Within r²SCAN, Au8Zn (space group Immm) is found to have a unscreened plasma energy of free electrons of 7.71 eV, a least unscreened plasma energy over polarisations of 7.60 eV, a plasmonic quality −ε1/ε2 at 633 nm of 4.1, a sunlight absorbed by an opaque piece of 20 %, a daylight through a 10 nm film of 58 % and a width of hyperbolic range of 0.00 eV.
Within PBEsol, CdAlPTe (space group R3m) is found to have a lowest optical phonon at the zone centre (negative if imaginary) of 49.21 cm⁻¹.
Within r²SCAN, Ru2HfSc2 (space group P-3m1) is found to have a density of 8.042 g/cm³, a mean distance to the nearest neighbour of 2.741 Å, a lattice constant a of 4.453 Å, a lattice constant c of 5.658 Å and a mean distance from the Ru site to its 11 nearest neighbours of 2.861 Å.
CaBaN (space group P3m1) was studied in r2SCAN+rVV10, where its interband ε2 (0.5 eV) equals 0.00, its interband ε2 (0.75 eV) equals 0.64, its interband ε2 (1 eV) equals 3.5, its interband ε2 (1.25 eV) equals 3.0, its interband ε2 (1.5 eV) equals 1.8 and its interband ε2 (2 eV) equals 2.4.
Within r2SCAN+rVV10, BiRb2CsI6 (space group R3) is found to have a mean Bader charge (Cs) of 0.82 e, a mean Bader charge (Rb) of 0.84 e, a mean Bader charge (Bi) of 1.24 e and a mean Bader charge (I) of -0.62 e.
InCr5S8 (space group C2/m) was studied in r²SCAN, where its net magnetic moment equals 0.00 μB per atom.
Within r2SCAN with HSE06 band edges, an O_S center in strontium disulfide (space group I4/mcm) (under the most favorable growth conditions for the defect) (remark: further charges may be stable) is found to have a formation energy with Fermi level at valence band top (charge 0) of 2.00 eV.
BiAs2S4 (space group P1) was studied in r2SCAN and r2SCAN+rVV10, where its largest Pockels coefficient equals 17.9 pm/V, its largest n3r equals 563 pm/V and its largest n3r over the permittivity along the field equals 21.1 pm/V.
Ho2SiO4Se (space group Pbcm) was studied in HSE06, where its electronic permittivity equals 4.60, its refractive index equals 2.14, its birefringence equals 0.023, its reflectance below the gap equals 0.132 and its electronic polarisability equals 14.4 Å³ per formula unit.
Zn4P6N12S (space group I-43m) was studied in r²SCAN, where its field gradient Vzz (N) equals -5.80 ×10²¹ V/m², its field gradient's asymmetry (N) equals 0.79, its quadrupole coupling size (N) equals 2.87 MHz, its highest NQR line (N) equals 2.72 MHz and its field gradient Vzz (S) equals 0.00 ×10²¹ V/m².
Within SevenNet-0+D3(BJ) (machine-learned potential), B2S2O9 (space group C2) (biaxial ε_∥ = +0.5%, (001) plane) is found to have a volume of 11.0 Å³ per atom.
Within optB88-vdW, a (010)-cut slab of Pt2MoSi2Ge (≈9-Å-thick layer, indices in the ordered crystal's lattice basis) is found to have a theoretical band gap of 0.00 eV.
Electrons as charge carriers in RhTaSi (space group Pnma) was studied in r2SCAN+SOC (remark: The undoped crystal's own electrons and holes change the coefficient by 10 μV/K or more up to 10²¹ per cm³ at 300 K, up to 10²¹ at 600 K and up to 10²¹ at 900 K, and the second set's often at heavier doping and lower temperature too. Those values, of which some even have their sign reversed, hang on the overlap, and on giving electrons and holes the same relaxation time. HSE06 gives these bands no gap), where its Seebeck coefficient at 300 K (doping 1e+18 per cm³) equals 12 μV/K, its Seebeck coefficient at 300 K (doping 1e+19 per cm³) equals 12 μV/K, its Seebeck coefficient at 300 K (doping 1e+20 per cm³) equals 11 μV/K and its Seebeck coefficient at 300 K (doping 1e+21 per cm³) equals -10 μV/K.
BiCsGeS4 (space group P21/c) was studied in PBE+D3, where its formation energy equals -0.72 eV per atom.
InCdPS (space group R3m) was studied in r2SCAN and r2SCAN+rVV10 (remark: signs depend on the cell's orientation), where its Pockels coefficient (r33) equals -3.09 pm/V, its Pockels coefficient (r22) equals 2.02 pm/V, its Pockels coefficient (r51) equals 1.56 pm/V and its Pockels coefficient (r13) equals 1.41 pm/V.
Within r2SCAN shifted to the HSE06 gap, UPaLi2O6 (space group R-3) is found to have an onset of direct absorption at 1 per μm of 3.93 eV, a theoretical onset above band gap of 0.10 eV, an onset of direct absorption at 10 per μm of 6.01 eV, a direct absorption at 589 nm of 0.00 per μm and an efficiency of an ideal solar cell 0.5 μm thick by direct absorption of 0.1 %.
La3C2 (space group P-3m1) was studied in r2SCAN+rVV10 (remark: metallic, and in good metals electrons carry most of the heat), where its electronic thermal conductivity by Wiedemann Franz at 300 K (PBEsol) equals 5.6 W/(m K), its bulk over shear modulus equals 2.56, its longitudinal sound speed equals 3.22 km/s, its transverse sound speed equals 1.63 km/s, its mean sound speed equals 1.83 km/s, its Debye temperature equals 185 K and its minimum lattice thermal conductivity equals 0.42 W/(m K).
NiMn (space group Cmmm) was studied in PBEsol (remark: doubtful), where its volume equals 11.1 Å³ per atom. When NiMn (P4/mmm) is measured, the volume is 11.89 Å³/atom (diffraction).
Within PET-MAD-S 1.6 (machine-learned potential), RhAl2Cu2 (space group P4/m) (-1.5% biaxial strain in the (001) plane, other dimensions held) (remark: doubtful: it relaxed to a cell whose proportions differ from the given one's by over 8%) is found to have an energy relative to the unstrained cell of 6.245 meV/atom and a mean in-plane stress, positive in tension of -5.420 GPa.
Holes in cadmium(II) sulfide (space group R3m) was studied in r2SCAN+SOC, where its Seebeck coefficient at 300 K (doping 1e+18 per cm³) equals 585 μV/K, its Seebeck coefficient at 300 K (doping 1e+19 per cm³) equals 389 μV/K, its Seebeck coefficient at 300 K (doping 1e+20 per cm³) equals 206 μV/K and its Seebeck coefficient at 300 K (doping 1e+21 per cm³) equals 65 μV/K.
Within r2SCAN+rVV10 with HSE06 band edges, an O_S center in platinum(IV) sulfide (space group R-3m) (under the most favorable growth conditions for the defect) is found to have a formation energy with Fermi level in mid gap of 1.36 eV.
Within r2SCAN+rVV10, a random alloy of CdS0.25Te0.75 (space group P63mc) is found to have a mixing energy of 21.3 meV/atom, an interaction parameter of 0.227 eV per shared site, a density of 5.62 g/cm³ and a volume above Vegard's law of -0.4 %.
Within r2SCAN+rVV10, ordered MgSnAs0.5P1.5 (space group C2) is found to have a mean phonon frequency (Mg) of 247 cm-1, a mean phonon frequency (Sn) of 135 cm-1, a mean phonon frequency (As) of 164 cm-1 and a mean phonon frequency (P) of 274 cm-1.
Within r²SCAN, L21 AlTiCo2 (110) is found to have a surface energy of 2.54 J/m².